{"compound": "Zr2MnIr2CuAl2", "space_group": "Fmm2", "method": "DFT (r2SCAN)", "lattice parameter a [Å]": 8.714, "b lattice parameter [Å]": 8.795, "unit cell dimension c [Å]": 12.66, "theoretical density [g/cc]": 10.12, "mean nearest-neighbour distance [Å]": 2.653, "minimum first-shell coordination distance d_min of Ir [Å]": 2.644}
{"compound": "CeRh3", "space_group": "Pm-3m", "expt.": "a = 4.023 Å (diffraction)", "method": "r2SCAN+rVV10", "lattice parameter a [Å]": 4.015}
{"compound": "A15 Nb3Au", "system": "Cr atom occupying a Nb lattice site (CrNb), 1 in 24", "method": "DFT (r2SCAN)", "lattice parameter a [Å]": 5.208, "⟨d⟩ from the doped site to its 14 NNs [Å]": 3.014, "volume change per atom [%]": -0.494}
{"compound": "Ni2Pd4Cu3Sn3", "space_group": "P3m1", "system": "at 6 GPa", "method": "DFT (r2SCAN)", "lattice parameter a [Å]": 4.318, "unit cell dimension c [Å]": 10.60, "theoretical density [g/cc]": 10.57, "mean nearest-neighbour distance [Å]": 2.558, "minimum first-shell coordination distance d_min of Pd [Å]": 2.552, "maximum first-shell bond length around palladium [Å]": 3.219}
{"compound": "ZrTi2Se6", "space_group": "R-3", "system": "+1.5% biaxial strain in the (0001) plane", "method": "r2SCAN+D3(BJ)", "lattice parameter a [Å]": 6.377, "unit cell dimension c [Å]": 18.07, "theoretical density [g/cc]": 5.172, "mean nearest-neighbour distance [Å]": 2.584, "minimum first-shell coordination distance d_min of Se [Å]": 2.573, "maximum first-shell bond length around selenium [Å]": 2.676}
{"compound": "Mg2B", "space_group": "R-3m", "method": "DFT (r2SCAN)", "lattice parameter a [Å]": 3.146, "unit cell dimension c [Å]": 33.19, "theoretical density [g/cc]": 2.081, "mean nearest-neighbour distance [Å]": 2.467}
{"compound": "spinel ZnGa2O4", "space_group": "Fd-3m", "expt.": "a = 8.37 Å (spinel), density 6.17 g/cm³ (spinel, single crystal)", "method": "hybrid DFT (HSE06)", "lattice parameter a [Å]": 8.352, "theoretical density [g/cc]": 6.130, "mean nearest-neighbour distance [Å]": 1.985, "average distance d_avg from Zn to the 4 nearest atoms [Å]": 1.981}
{"compound": "delta-Y2S3", "method": "DFT-PBEsol", "lattice parameter a [Å]": 10.095, "b lattice parameter [Å]": 3.981, "unit cell dimension c [Å]": 17.393, "β angle [deg]": 98.66}